Simulation summary

crystal & symmetry & system & experiment & method & remark & result \\
\hline
HfTiMoNi & F-43m & - & - & r2SCAN & - & permittivity at 633 nm (ε1) -3.9; permittivity at 633 nm (ε2) 24 \\
PbZnO2 & Pnma & - & - & HSE06 & - & computed least direct gap 2.96 eV; density 7.45 g/cm³; energy above competing phases 102 meV/atom \\
RuGa$_{3}$ & P4$_{2}$/mnm, #136 & Al dopant on a Ga site, 8j site at (0.35, 0.35, 0.27), most favorable growth conditions for the defect & - & r2SCAN with HSE06 band edges & - & formation energy with Fermi level in mid gap 0.16 eV \\
Au$_{3}$In$_{2}$Bi (010) surface & Cmcm, #63 & 11.5 Å thick layer & - & HSE06 & - & computed band gap 0.0 eV \\
Sr$_{2}$Fe$_{2}$As$_{2}$N & C2/m, #12 & - & - & r2SCAN & - & net moment 0.0 μB/atom \\
Sr$_{2}$BiScO$_{6}$ & Fm$\bar{3}$m, #225 & - & - & r2SCAN & - & highest NQR line (O) 1.38 MHz \\
ZnAuF$_{5}$ & P$\bar{1}$, #2 & conduction electrons & - & r2SCAN with spin–orbit coupling & - & Seebeck coefficient at 900 K (doping 1e+18 per cm³) -814 μV/K; Seebeck coefficient at 900 K (doping 1e+19 per cm³) -615 μV/K; Seebeck coefficient at 900 K (doping 1e+20 per cm³) -417 μV/K; Seebeck coefficient at 900 K (doping 1e+21 per cm³) -220 μV/K \\
Ti$_{2}$VO$_{2}$(PO$_{4}$)$_{2}$ & P2$_{1}$/c, #14 & - & - & r2SCAN+U & - & bulk over shear modulus 1.71; longitudinal sound speed 7.44 km/s; transverse sound speed 4.26 km/s; mean sound speed 4.74 km/s; Debye temperature 621 K; minimum lattice thermal conductivity 1.7 W/(m K) \\
AgRhF4 & P21/c & - & - & r2SCAN with spin–orbit coupling & The undoped crystal's own electrons and holes change the coefficient by 10 μV/K or more up to 10¹⁸ per cm³ at 600 K and up to 10¹⁹ at 900 K, and the second set's often at heavier doping and lower temperature too. Those values hang on the gap, and on giving electrons and holes the same relaxation time. r2SCAN usually makes a gap too narrow. HSE06 gives these bands a gap of 2.27 eV & undoped conductivity over relaxation time (best conducting, 600 K) 0.0036 ×10¹⁸ per Ω m s; undoped conductivity over relaxation time (best conducting, 900 K) 0.087 ×10¹⁸ per Ω m s; undoped conductivity over relaxation time (second, 600 K) 0.0027 ×10¹⁸ per Ω m s; undoped conductivity over relaxation time (second, 900 K) 0.070 ×10¹⁸ per Ω m s; undoped conductivity over relaxation time (third, 600 K) 0.0019 ×10¹⁸ per Ω m s; undoped conductivity over relaxation time (third, 900 K) 0.045 ×10¹⁸ per Ω m s \\
silver orthoperiodate (Ag$_{5}$IO$_{6}$) & R$\bar{3}$c, #167 & - & band gap = 1.4 eV (optical) & r2SCAN with spin–orbit coupling & - & r2SCAN gap with the coupling 0.31 eV \\
Bi$_{3}$GeS$_{6}$ & Cmc2$_{1}$, #36 & - & - & r2SCAN+rVV10 & - & shear modulus 14 GPa; Young's modulus 39 GPa \\
Sr$_{2}$Ca$_{5}$Sn$_{3}$N$_{2}$ & Cmmm, #65 & - & - & r2SCAN & - & colour CIELAB (L*) 67; colour CIELAB (a*) -1; colour CIELAB (b*) -1; colour CIELAB (C*) 2 \\
Gd2P3N7 & P-421m & - & - & r2SCAN & - & mean electron mass 1.90 m_e \\
Y$_{5}$Ni$_{2}$In$_{4}$ & Pbam, #55 & - & - & r2SCAN & - & elastic constant (C11) 113 GPa; elastic constant (C12) 45.2 GPa; elastic constant (C13) 56.4 GPa; elastic constant (C22) 132 GPa; elastic constant (C23) 49.1 GPa; elastic constant (C33) 97.7 GPa \\
NbRhNi (100) surface & Amm2, #38 & 9.6 Å thick layer & - & MS0 & - & work function 4.4 eV \\
CsPaSe3 & Pm-3m & - & - & r2SCAN+rVV10 & - & nearest neighbours (Pa–Se) 2.75 Å; nearest neighbours (Cs–Se) 3.89 Å \\
Nb$_{3}$Rh$_{2}$Au & P4/mmm, #123 & - & - & r2SCAN & - & permittivity at 633 nm (ε1) -6.7; permittivity at 633 nm (ε2) 30 \\
K$_{2}$Nb$_{3}$O$_{5}$Cl$_{7}$ & C2/c, #15 & - & - & r2SCAN with spin–orbit coupling & - & valence spin splitting 0.00 meV; valence spin splitting coefficient α 0.00 eV Å; conduction spin splitting 0.00 meV; conduction spin splitting coefficient α 0.00 eV Å \\
Cd$_{3}$Al$_{2}$Se$_{6}$ & R3, #146 & - & - & HSE06 & - & computed band gap 2.4 eV \\
LaRe2Si2 & Imma & - & - & r2SCAN & - & states at the Fermi level per eV per atom of its element (La 5d) 0.24; states at the Fermi level per eV per atom of its element (La 4f) 0.057; states at the Fermi level per eV per atom of its element (Re 5d) 0.45; states at the Fermi level per eV per atom of its element (Si 3p) 0.097 \\
LiRbK$_{2}$OI$_{2}$ & I4mm, #107 & - & - & LDA & doubtful & hole mass (harmonic mean over directions) 1.386 m_e \\
wurtzite AlN & P63mc & Si on Al's site next to a vacancy of N & - & PBE0 & - & metastable transition level above valence band (-1/-2) 5.57 eV; metastable transition level above valence band (-2/-3) 5.53 eV \\
Ti$_{6}$IrSe$_{2}$ & P$\bar{6}$2m, #189 & - & - & r2SCAN & - & field gradient Vzz (Se) -3.78 ×10²¹ V/m²; field gradient's asymmetry (Se) 0.00 \\
SrGe$_{4}$O$_{9}$ & C2, #5 & cell parameters taken from CaGe$_{4}$O$_{9}$ & - & PBEsol & - & static permittivity 14 \\